EuFe2As2 (ThCr2Si2-type, I4/mmm, 10 atoms per cell, powder, 300 K, XRD) | lab-measured | volume of the conventional unit cell 185 Å³